LaIrSiH in #129; r2SCAN; net magnetization 0.0 μB/atom
Y$_2$RuIn in #123; PBE; net magnetization 0.0 μB/atom
AlB2-type CrB$_2$; r2SCAN; atomic volume 8 Å³ per atom; vs experimental value: volume 7.82 Å³/atom (diffraction)
elpasolite Cs$_2$NaCeF$_6$; PBE+U; high-frequency dielectric constant ε$_∞$ 2.26; frequency of the lowest-lying optic mode at the zone centre 20 1/cm; highest zone-centre phonon wavenumber with the longitudinal-optical (LO) correction 434 1/cm
MgPt in Pm-3m; r2SCAN; solar absorptance of a flat surface 25 %; −ε′/ε″ (633 nm) 0.78; reflectance (633 nm) 68 %; T$_{vis}$ (daylight, 10 nm thick film) 26 %
Li2RhAl in F-43m; r2SCAN; E$_f$ -0.5 eV per atom
L10 AuCu in P4/mmm, +0.5% biaxial strain in the (001) plane; PBEsol; D(E) averaged from about 0.2 eV below to about 0.2 eV above E$_F$ 0.311 states/eV per atom; average electron speed at the Fermi level 10.93 10⁵ m/s; polarization-averaged intraband plasma energy 8.469 eV; ab-plane unscreened plasma frequency 8.511 eV; intraband plasma frequency ω$_p$ (E ∥ c) 8.384 eV; (ρλ)_avg over directions 7.920 10⁻¹⁶ Ω m²
Co2AsO6 in C2/m, element: Li; r2SCAN; average binding energy of interstitial Li 4.48 eV per atom; mean lithium intercalation potential 4.48 V; volumetric strain ΔV/V$_0$ due to filling with Li 5.1 %; number of Li atoms inserted per formula unit 1; energy above the convex hull of competing phases when fully loaded with lithium 21 meV/atom
LiMoN$_2$ in #160; PBE; atomic volume 10 Å³ per atom
NaCl-type SrS; PBEsol; directional harmonic mean hole mass ⟨1/m$_h$*⟩⁻¹ 0.500 m_e; Hill-averaged shear modulus G$_H$ 34.66 GPa; Hill Young's modulus E$_H$ 85.47 GPa; C$_{11}$ 122.9 GPa; C$_{12}$ 18.55 GPa
sodium-doped SnSe with a dopant concentration of 10^19.95 cm⁻³, grown at 700 °C and anion share 1; VASP (PBEsol with hybrid band edges) (remark: in holes, at the solubility limit); log10 doping limit (cm⁻³) 20.44
CaSn$_2$Br$_6$ in #162; r²SCAN+rVV10; density ρ 4.17 g/cc; energy relative to competing phases 55 meV/atom; E$_{coh}$ per atom 3.27 eV per atom
HfSiC$_2$ in #156; r2SCAN; directional harmonic mean hole mass ⟨1/m$_h$*⟩⁻¹ 1.054 m_e
D011 NiAl$_3$; PBE; density ρ 3.94 g/cc; energy relative to competing phases -24 meV/atom; E$_{coh}$ per atom 4.17 eV per atom; total density of states (TDOS) at E$_F$ 0.29 per eV per atom; vs experimental value: density 4 g/cm³
CuFeCl$_6$ in #10; r²SCAN+rVV10; atomic volume 22 Å³ per atom
TaPdSi in #62; r2SCAN; modulus of rigidity 89.4 GPa; Young's modulus 236 GPa